DFT results

* Ca2Mg3Pt2In (Cm, no. 8): r2SCAN reflectance dip wavelength 420 nm, R_min at the reflectivity dip 45 %
* Hf4RhCu (P4/mmm, no. 123): r2SCAN theoretical band gap 0.00 eV
* CdHfO3 (R-3, no. 148), biaxial ε∥ = +2.4%, (10-10) plane: HSE06 min. optical phonon freq. at Γ (imag. as negative) 90.58 cm⁻¹
* K2BaCdP2 (Pmc21): r2SCAN+rVV10 energy separation between the two highest valence bands 0.09 eV
* Cs2CaS2O8 (R-3m, no. 166): PBEsol (remark: doubtful) direction-averaged hole mass mh (harmonic mean) 9.115 m₀
* BaCdSb (C2/m): r2SCAN+rVV10 shifted to the HSE06 gap theoretical absorption onset relative to the band gap 0.46 eV, photon energy at which the direct absorption coefficient reaches 10 μm⁻¹ 1.72 eV, absorption coefficient at 589 nm from direct transitions 33 per μm, ideal PCE at 0.5 μm absorber thickness (direct transitions only) 16.4 %
* AgZn3GaS5 (P1, no. 1), nickel on the zinc site, lattice site 1a (0.01 0.79 0.41), growth environment most favourable for its incorporation: r2SCAN with HSE06 band edges (remark: further charges may be stable) energy of defect formation with the Fermi level at the gap centre 0.37 eV
* BaAg2Ga5 (Immm): r2SCAN free-carrier plasma frequency 5.16 eV, Fermi velocity vF (rms) 7.85 ×10⁵ m/s, resistivity–mean free path product (ρλ) 15.3 ×10⁻¹⁶ Ω m², lowest plasma frequency ωp 4.74 eV, maximum Drude plasma frequency 5.64 eV, resistivity–mean free path product along the best axis 13.1 ×10⁻¹⁶ Ω m²
* Zn4TeSe2S (I-42m): r2SCAN mean Zn on-site force constant 96 N/m, mean Te on-site force constant 140 N/m, mean Se on-site force constant 135 N/m, mean S on-site force constant 142 N/m
* Ba3In5 (Cmcm): r2SCAN barium 5p occupation number per atom 6.0, barium 5p band centre (filled states only, Fermi level at zero) -14.01 eV, indium 5s occupation number per atom 1.3, indium 5s band centre (filled states only, Fermi level at zero) -5.27 eV, indium 5p occupation number per atom 2.5, indium 5p band centre (filled states only, Fermi level at zero) -1.83 eV
* amorphous Hf33.33O66.67, indium on the hafnium site, mean over sites, Fermi level at the valence band's top, against tetragonal In and hcp Hf: r2SCAN (remark: the same calculation in HSE06 failed its lab check; a learned potential made the glass) ΔEf (charge state 0) 7.76 eV, ΔEf (charge state -1) 7.97 eV, ΔEf (charge state -2) 11.97 eV, ΔEf (charge state -3) 15.17 eV
* Ag2SiS3 (P2_1/c, no. 14), mobile holes (h⁺): r2SCAN+SOC peak thermoelectric power factor per relaxation time at 300 K 8.5 ×10¹⁰ W/(m K² s), peak thermoelectric power factor per relaxation time at 600 K 13 ×10¹⁰ W/(m K² s), peak thermoelectric power factor per relaxation time at 900 K 16 ×10¹⁰ W/(m K² s)
* BaPt6Ga4 (P-6m2, no. 187): r2SCAN absorptive part of the interband relative permittivity at 0.5 eV 54, absorptive part of the interband relative permittivity at 0.75 eV 32, absorptive part of the interband relative permittivity at 1 eV 28, absorptive part of the interband relative permittivity at 1.25 eV 25, absorptive part of the interband relative permittivity at 1.5 eV 32, absorptive part of the interband relative permittivity at 2 eV 20
* amorphous Ge49S37Se14: r2SCAN with HSE06's shift (remark: a learned potential made the glass; this method failed a lab check: Tauc gap, between like materials) theoretical Tauc optical gap 0.945 eV
* KPaV2O8 (P-3m1, no. 164): r2SCAN K/G 1.79, vl 3.70 km s⁻¹, vt 2.09 km s⁻¹, Debye sound velocity vD 2.33 km s⁻¹, T_Debye 264 K, lower limit of lattice thermal conductivity 0.64 W m⁻¹ K⁻¹
* Ti2MoPd3Ge3 (Amm2): r2SCAN unit cell dimension a 3.767 Å, lattice constant b 11.23 Å, c lattice constant 6.554 Å, volumetric mass density 8.729 g/cc, ⟨dNN⟩ 2.540 Å
* BaZnB2O5 (C2): r2SCAN K/G 2.45, vl 4.70 km s⁻¹, vt 2.42 km s⁻¹, Debye sound velocity vD 2.71 km s⁻¹, T_Debye 341 K, lower limit of lattice thermal conductivity 0.95 W m⁻¹ K⁻¹
* EuHP4O12 (P-1, no. 2): r2SCAN 45 component of the elastic stiffness tensor in Voigt notation -2.1 GPa, 46 component of the elastic stiffness tensor in Voigt notation -6.0 GPa, 56 component of the elastic stiffness tensor in Voigt notation -1.1 GPa
* AgPN2 (I-42d, no. 122): r2SCAN net magnetization 0.00 μB/atom
* monoclinic Li2MnO3: r2SCAN+U specific heat at constant volume at 298 K 0.914 J/(g K)
* Hf2TaMoS8 (P3m1, no. 156): r2SCAN-L near-Fermi-level density of states (DOS, window half-width ≈ 0.4 eV) 0.354 states/eV per atom
* Cu2AuSn4 (R-3m, no. 166): r2SCAN Cu-site Vzz -1.30 ×10²¹ V/m², EFG asymmetry parameter η at the Cu site 0.00, size of the Cu NMR quadrupolar coupling CQ 6.93 MHz, highest Cu NQR frequency 3.47 MHz
* Mn3Sn (P6_3/mmc, no. 194): revPBE+D3 volume per atom 13.8 Å3/atom [experiment: volume 15.77 Å³/atom (diffraction)]
* CsCdAuS2 (Cmme, no. 67): r2SCAN+D4 heat of formation -0.87 eV/atom
* BaIr2O6 (P-31m), neutral Ba vacancy, Ba-rich: r2SCAN unrelaxed E_form 8.62 eV, change in net magnetic moment 0.0 Bohr magnetons
* MnPdPtGa (I-4m2, no. 119): r2SCAN manganese 3d density of states at the Fermi energy per eV per manganese atom 0.20, palladium 4d density of states at the Fermi energy per eV per palladium atom 0.18, platinum 5d density of states at the Fermi energy per eV per platinum atom 0.21, gallium 4s density of states at the Fermi energy per eV per gallium atom 0.055, gallium 4p density of states at the Fermi energy per eV per gallium atom 0.32
* KMg2Cd2As3 (R-3m, no. 166): r2SCAN+rVV10 K-site Vzz -0.66 ×10²¹ V/m², EFG asymmetry parameter η at the K site 0.00, size of the K NMR quadrupolar coupling CQ 0.966 MHz, highest K NQR frequency 0.483 MHz, Mg-site Vzz -1.54 ×10²¹ V/m², EFG asymmetry parameter η at the Mg site 0.00
* LaGeSb (Cmcm, no. 63): r2SCAN+rVV10 heat of formation -0.95 eV/atom
* Pd9AlIn2 (Immm, no. 71), biaxial ε∥ = +0.8%, (001) plane: HSEsol theoretical band gap 0.00 eV
* GeO (Pbcm, no. 57): r2SCAN+rVV10 dNN(Ge–O) 1.92 Å
* CaLaGaSn (Amm2, no. 38): PBEsol aggregate shear-wave velocity VS 2.343 km s⁻¹, θD from elastic constants 254.2 K
* CeCuSi (P63/mmc): r2SCAN 11 component of the elastic stiffness tensor in Voigt notation 163 GPa, 12 component of the elastic stiffness tensor in Voigt notation 33.9 GPa, 13 component of the elastic stiffness tensor in Voigt notation 51.8 GPa, 33 component of the elastic stiffness tensor in Voigt notation 118 GPa, 44 component of the elastic stiffness tensor in Voigt notation 50.7 GPa